{"formula": "CrCo₅Al₆", "sg": "#65", "xc": "r2SCAN meta-GGA", "log moment slope with log volume": 2.68, "hydrostatic bulk modulus [GPa]": 159}
{"formula": "SrIn₂O₄(001) grown on Sc₂O₃(100)", "xc": "r²SCAN+rVV10", "work of separation [J/m²]": 1.97, "shortest distance across [Å]": 1.96, "interface dipole [eV]": 0.59}
{"formula": "Sr₄CrTa₃O₁₂", "sg": "#229", "xc": "r²SCAN+U", "remark": "metallic, and in good metals electrons carry most of the heat", "bulk over shear modulus": 1.92, "longitudinal sound speed [km/s]": 6.59, "transverse sound speed [km/s]": 3.65, "mean sound speed [km/s]": 4.07, "Debye temperature [K]": 518, "minimum lattice thermal conductivity [W/(m K)]": 1.4}
{"formula": "Zr₃Rh₂AuZn₃", "sg": "#189", "xc": "r2SCAN meta-GGA", "electrons per atom (filled shells, Zn 3d)": 9.9, "band centre from the Fermi level (filled shells, Zn 3d) [eV]": -7.33}
{"formula": "CaFe2O4-type SrIn₂O₄", "case": "In on the Sr site (InSr), at the allowed chemical potentials that minimize its formation energy", "xc": "r²SCAN with HSE06 band edges", "remark": "further charges may be stable", "formation energy with Fermi level in mid gap [eV]": 0.09}
{"formula": "SrGa₂GeSiO₈", "sg": "#14", "xc": "r2SCAN meta-GGA", "shear modulus [GPa]": 33, "Young's modulus [GPa]": 85}
{"formula": "Ni3Al", "sg": "Pmmn", "case": "(100) surface, 4.0 Å film", "xc": "HSE12s", "density of states within about 0.2 eV of the Fermi level [states/eV per atom]": 0.398}
{"formula": "ordered GeSe₀.₇₅S₀.₂₅", "sg": "#2", "xc": "r²SCAN + SOC", "remark": "The undoped crystal's own electrons and holes change the coefficient by 10 μV/K or more up to 10¹⁸ per cm³ at 900 K, and the second set's often at heavier doping and lower temperature too. Those values hang on the gap, and on giving electrons and holes the same relaxation time. r2SCAN usually makes a gap too narrow. HSE06 gives these bands a gap of 1.43 eV", "undoped conductivity over relaxation time (600 K) [×10¹⁸ per Ω m s]": 0.00019, "undoped conductivity over relaxation time (900 K) [×10¹⁸ per Ω m s]": 0.014}
{"formula": "two-layer CaCl₂(H₂O)₂", "xc": "r²SCAN+rVV10", "work of separation [J/m²]": 0.338, "shear stiffness [GPa/nm]": 18.3, "gap between the layers' outermost nuclei [Å]": 0.890}
{"formula": "double perovskite Ca₃WO₆", "xc": "HSE06 hybrid DFT", "remark": "without LO-TO splitting", "highest zone-center phonon [cm-1]": 830, "measured": "highest zone-centre phonon = 811 cm⁻¹ (powder, Raman)"}
{"formula": "InNb₃O₉", "sg": "#4", "xc": "r²SCAN shifted to the HSE06 gap", "refractive index at long wavelengths": 2.25, "electronic permittivity": 5.07, "refractive index at 589 nm": 2.33, "birefringence at long wavelengths": 0.028, "birefringence at 589 nm": 0.030, "Abbe number": 23}
{"formula": "LiMnC", "sg": "Pbcm", "case": "double counting: fixed, bands: pbesol, kelvin: 300", "xc": "PBEsol+DMFT at 300 K with a fixed double counting, paramagnetic", "paramagnet's gap by DMFT [eV]": 0.0, "mass enhancement by DMFT": 3.21, "electronic heat capacity coefficient γ by DMFT, per formula unit [mJ/(mol K²)]": 30.0, "paramagnet's largest lasting local moment along one axis by DMFT [μB]": 0.89, "largest instantaneous local moment along one axis by DMFT [μB]": 2.18}
{"formula": "3R-CuCrO₂", "case": "T = 300 K", "xc": "r²SCAN+U", "lattice thermal conductivity (a) [W/(m K)]": 59, "lattice thermal conductivity (b) [W/(m K)]": 59, "lattice thermal conductivity (c) [W/(m K)]": 81, "measured": "thermal conductivity = 5.5 W/(m K) (polycrystal, 300 K)"}
{"formula": "YAlO₃", "sg": "#26", "xc": "r²SCAN shifted to the HSE06 gap", "refractive index at long wavelengths": 1.87, "electronic permittivity": 3.50, "refractive index at 589 nm": 1.90, "birefringence at long wavelengths": 0.022, "birefringence at 589 nm": 0.023, "Abbe number": 55, "measured": "YAlO3 (Pnma): size of the birefringence = 0.017 (single crystal, at 589 nm); YAlO3 (orthorhombic distorted perovskite (Pbnm), Pnma): electronic permittivity = 3.625 (single crystal, along b, 300 K, spectroscopic ellipsometry); YAlO3 (orthorhombic, Pnma): refractive index = 1.938 (single crystal, at 589 nm, birefringent)"}
{"formula": "La3Pt4Ga4", "sg": "Immm", "xc": "r2SCAN meta-GGA", "volume [Å³/atom]": 20.5}
{"formula": "CaMg2Ga2N4", "sg": "Cm", "xc": "r2SCAN meta-GGA", "electron mass (at 20° from the normal to the ab plane) [m_e]": 0.20, "electron mass (along b) [m_e]": 0.23, "electron mass (along [10−1]) [m_e]": 0.27}
{"formula": "Sr2GdBiO6", "sg": "P21/c", "case": "at 300 K", "xc": "r2SCAN meta-GGA", "lattice thermal conductivity (a) [W/(m K)]": 3.2, "lattice thermal conductivity (b) [W/(m K)]": 3.1, "lattice thermal conductivity (c) [W/(m K)]": 3.1}
{"formula": "AcCl3", "sg": "P63/m", "xc": "r²SCAN+rVV10", "energy above hull [meV/atom]": 0.0, "cohesive energy [eV/atom]": 4.91, "density [g/cm³]": 4.84, "formation energy with spin-orbit coupling [eV/atom]": -2.956, "measured": "density = 4.81 g/cm³ (printed as specific gravity)"}
{"formula": "LaPS₄", "sg": "#142", "xc": "r²SCAN+rVV10", "energy above hull [meV/atom]": 0.0, "cohesive energy [eV/atom]": 4.68, "density [g/cm³]": 3.35}
{"formula": "Sr₂CuRhO₆", "sg": "#87", "xc": "r2SCAN meta-GGA", "electrons per atom (filled shells, Cu 3d)": 9.1, "band centre from the Fermi level (filled shells, Cu 3d) [eV]": -3.05, "electrons per atom (filled shells, Rh 4d)": 6.6, "band centre from the Fermi level (filled shells, Rh 4d) [eV]": -4.87, "electrons per atom (filled shells, O 2p)": 5.0, "band centre from the Fermi level (filled shells, O 2p) [eV]": -2.86}
{"formula": "Cd₆ZnSb₂Te₄", "sg": "#14", "case": "(016) slab", "xc": "the study of adsorption in HSE06 (starting from r²SCAN+rVV10's structures)", "adsorption energy of O by HSE06 [eV]": 1.37, "adsorption energy of S by HSE06 [eV]": -0.18, "adsorption energy of O less that of S by HSE06 [eV]": 1.55}
{"formula": "Hf2Mn3Fe", "sg": "R-3m", "xc": "PBEsol+DMFT", "theoretical band gap [eV]": 0.00}
{"formula": "In4SnGeS8", "sg": "R3m", "xc": "r²SCAN+rVV10", "nearest neighbours (Ge–S) [Å]": 2.41, "nearest neighbours (In–S) [Å]": 2.50, "nearest neighbours (Sn–S) [Å]": 2.81}
{"formula": "Mg2CoAuN", "sg": "P4/mmm", "xc": "r2SCAN meta-GGA", "mean Bader charge (Mg) [e]": 1.67, "mean Bader charge (Co) [e]": 0.37, "mean Bader charge (Au) [e]": -1.82, "mean Bader charge (N) [e]": -1.89}
{"formula": "BaYZn", "sg": "#123", "xc": "r2SCAN meta-GGA", "density [g/cm³]": 4.833, "mean distance to the nearest neighbour [Å]": 3.262, "lattice constant a [Å]": 3.778, "lattice constant c [Å]": 14.04, "mean distance from the Y site to its 5 nearest neighbours [Å]": 3.152}
{"formula": "CrB2", "sg": "R-3m", "case": "+2.4% biaxial strain in the (10-10) plane", "xc": "r2SCAN meta-GGA", "volume [Å³/atom]": 8.1, "measured": "unstrained CrB2 (P6/mmm): volume = 7.82 Å³/atom (diffraction)"}
{"formula": "BaPd₂SnS₄", "sg": "#121", "xc": "HSE06 hybrid DFT", "theoretical band gap [eV]": 0.00}
{"formula": "LiPaCl₅", "sg": "#15", "xc": "r²SCAN+rVV10", "volume [Å³/atom]": 29.8}
{"formula": "BaSrNBr", "sg": "#160", "xc": "r2SCAN meta-GGA", "electron effective mass [m_e]": 0.67}
{"formula": "BaGe", "sg": "#63", "xc": "r2SCAN meta-GGA", "resistivity times mean free path along worst axis [×10⁻¹⁶ Ω m²]": 239}
{"formula": "TaMoO₄", "sg": "#65", "case": "(100) slab, 10.4 Å thick film", "xc": "BEEF-vdW", "remark": "doubtful: it includes the strain energy of another functional's geometry", "surface energy [J/m2]": 0.94}
{"formula": "Fe13Co2", "sg": "C2/m", "case": "(11-1) surface", "xc": "r2SCAN meta-GGA", "work function [eV]": 4.04}